Computed values

When LiZnN (F-43m) is measured, the volume is 9.67 Å³/atom (diffraction).
Task: estimate the r2SCAN+rVV10 result for lithium zinc nitride (space group F-43m, No. 216).
Answer: volume 9.6 Å³ per atom

Q: What does r2SCAN give for MoMnPt2 (space group P4/mmm, No. 123)?
A: The spin polarisation of the current, negative for the minority spin is 0.0 %, the lowest plasma frequency of any direction is 2.02 eV, the highest plasma frequency of any direction is 3.47 eV, the resistivity times mean free path is 22.0 10⁻¹⁶ Ω m², the resistivity times mean free path, along the best axis is 17.3 10⁻¹⁶ Ω m² and the resistivity times mean free path, along the worst axis is 48.3 10⁻¹⁶ Ω m².

Task: estimate the PBE result for the (111) surface of L12 Ni3Fe (space group Pm-3m) (6.1 Å film).
Answer: density of states within about 0.2 eV of the Fermi level 0.949 states/eV per atom, spin polarisation near the Fermi level -65.98 % and largest spin moment on one atom 2.997 μB

Q: What does PBEsol give for the (010) face of TiMo2S4 (space group C2/m, No. 12) (6.3 Å film)?
A: The surface energy is 1.14 J/m².

Task: estimate the the Bethe-Salpeter equation (on r2SCAN's bands) result for GaSnO(BO3) (space group P1, No. 1).
Answer: binding energy of the lowest singlet exciton by the Bethe-Salpeter equation 0.619 eV, height of the first bright exciton above the lowest singlet 0.000 meV, separation of the lowest singlet from the first that isn't dark 0.000 meV, total oscillator strength of the first bright exciton 1.10 per nm³, best-polarised oscillator strength of the first bright exciton 3.3 per nm³ and height of the lowest singlet exciton above the lowest triplet 820.8 meV

Task: estimate the r2SCAN result for NaLaVO4 (space group I4mm, No. 107).
Answer: net moment 0.14 μB per atom

Q: What does r2SCAN give for Li2RhH3 (space group Cmmm, No. 65)?
A: The density is 4.12 g/cm³, the energy above competing phases is 24 meV/atom, the cohesive energy is 3.02 eV/atom and the states at Fermi level is 0.13 per eV per atom.

In experiments on Bi (R-3m) at ambient pressure, the shear modulus is 12 GPa (static), the Young's modulus is 32 GPa (in tension), the C11 is 63.22 GPa (single crystal, ultrasonic pulse echo), the C12 is 24.9 GPa (single crystal, 295 K), the C13 is 24.4 GPa (295 K, quoted from Pace et al.) and the C33 is 38.1 GPa (single crystal, 301 K, adiabatic).
Task: estimate the PET-OMAD-S (machine-learned potential) result for rhombohedral bismuth (at 1 GPa).
Answer: shear modulus (Hill average) 15.14 GPa, Young's modulus (Hill average) 40.22 GPa, elastic constant C11 67.58 GPa, elastic constant C12 27.68 GPa, elastic constant C13 30.68 GPa and elastic constant C33 44.58 GPa

Q: What does r2SCAN give for CsBeAlF6 (space group P2_1/m, No. 11)?
A: The density is 3.53 g/cm³, the energy above competing phases is 27 meV/atom and the cohesive energy is 5.06 eV/atom.

Q: What does r2SCAN give for BeIn2S4 (space group I-4)?
A: The net moment is 0.00 μB per atom.

Task: estimate the PBEsol result for Li2PtAu (space group I4/mmm, No. 139).
Answer: net moment 0.00 μB per atom

Q: What does r2SCAN give for MoCrReB6 (space group P3m1)?
A: The energy of formation is -0.40 eV per atom.

Task: estimate the r2SCAN result for LiSc(CO3)2 (space group R-3).
Answer: density 2.91 g/cm³, energy above competing phases -64 meV/atom and cohesive energy 6.04 eV/atom

Task: estimate the r2SCAN+rVV10 result for Ca3GeSe4 (space group R3m).
Answer: volume 25.6 Å³ per atom

Task: estimate the PBEsol result for Zn2SeTe (space group P-4m2, No. 115).
Answer: bulk modulus 58 GPa

Q: What does r2SCAN give for RbNaCrO4 (space group P3, No. 143)?
A: The density is 3.33 g/cm³, the energy above competing phases is 2 meV/atom and the cohesive energy is 4.49 eV/atom.